First-principles data

Calculations on orthorhombic ZnSb₂O(PO₄)₂ in P2₁2₁2₁, orthorhombic with r2SCAN shifted to the HSE06 gap yield a long-wavelength index of refraction of 1.78, an ε∞ of 3.16, an index of refraction n for 589 nm light of 1.81, a birefringence Δn at long wavelengths of 0.044, a Δn(589 nm) of 0.048 and a constringence of 37.
Calculations on triclinic C₄H₈N₁₀O₂ in P-1, triclinic with r2SCAN+rVV10 yield a volume per atom of 8.9 Å³/atom. Measurements on it find a volume of 9.41 Å³/atom (296 K, diffraction).
Calculations on Mg replacing Ca in γ-Ca₃(PO₄)₂ (site 3a: 0 0 0) with r2SCAN with HSE06 band edges yield a ZPL position for hole capture by a center of charge -4 of 6.29 eV, a relaxation energy for hole capture in charge state -4 of 1.45 eV, a mean phonon energy Eph for capture of a hole by the -4 charge state of 62 meV, a lower bound on the HR factor for hole capture at charge -4 of 23.5, a classical barrier for nonradiative hole capture in charge state -4 of 4.03 eV and a peak photon energy emitted if hole capture by the -4 charge state is radiative of 4.83 eV.
Calculations on Mg4ZnS2SeTe2 in Cm with PET-OMat-S (machine-learned potential) yield a shear modulus (VRH average) of 17.80 GPa, an isotropic Young's modulus in the Voigt–Reuss–Hill (VRH) scheme of 46.99 GPa, a max. Γ phonon freq. (computed cell) of 342.3 cm⁻¹, a Zn₅S₂SeTe₂–Mg₅S₂SeTe₂ mixing energy (Cm endmembers as reference) of 24.00 meV per atom, a Poisson's ratio νH in the Hill approximation of 0.320 and an isotropic aggregate VP of 4.430 km s⁻¹.
With r2SCAN+rVV10, we obtain for cubic Nb₆Pd₇Al₁₆ in Fm-3m, cubic a total magnetic moment per atom of 0.11 Bohr magnetons per atom.
Calculations on a two-dimensional (2D) nanosheet of orthorhombic TlOCl in Pmmn, orthorhombic (layer count 3) with r2SCAN+rVV10 yield an energy of cleavage of 0.23 J/m².
Calculations on orthorhombic La₂CuScTe₅ in Cmc2₁, orthorhombic with r2SCAN+rVV10 shifted to the HSE06 gap yield a calculated energy difference ΔE (absorption onset minus band gap) of 0.32 eV, a photon energy at which the direct absorption coefficient reaches 10 μm⁻¹ of 1.32 eV, an absorption coefficient at 589 nm from direct transitions of 13 per μm and an ideal PCE at 0.5 μm absorber thickness (direct transitions only) of 17.7 %.
With GGA-PBEsol, we obtain for Al3NPAs in Imm2 (+1% uniaxial strain along [010], other dimensions held) a calculated minimum direct band gap of 0.399 eV.
With r2SCAN-L, we obtain for monoclinic W₃Mo₈ in C2/m, monoclinic a DOS within ~0.4 eV of EF of 0.591 states/eV per atom.
Calculations on rhombohedral RuIrPd₂ in R3m, rhombohedral with r²SCAN yield an electronic density of states N(EF) with SO coupling of 1.17 per eV per atom.
With N12-SX, we obtain for orthorhombic RbO₂Cl in Cmcm, orthorhombic ((001) plane strained biaxially by +1%) a calculated minimum direct band gap of 4.831 eV.
Calculations on tetragonal LaPtSi in I4₁md, tetragonal ((001) plane strained biaxially by -0.5%) with PET-OMat-S (machine-learned potential) yield a frequency of the lowest Γ-point optical mode (negative values denote imaginary frequencies) of 63.24 cm⁻¹.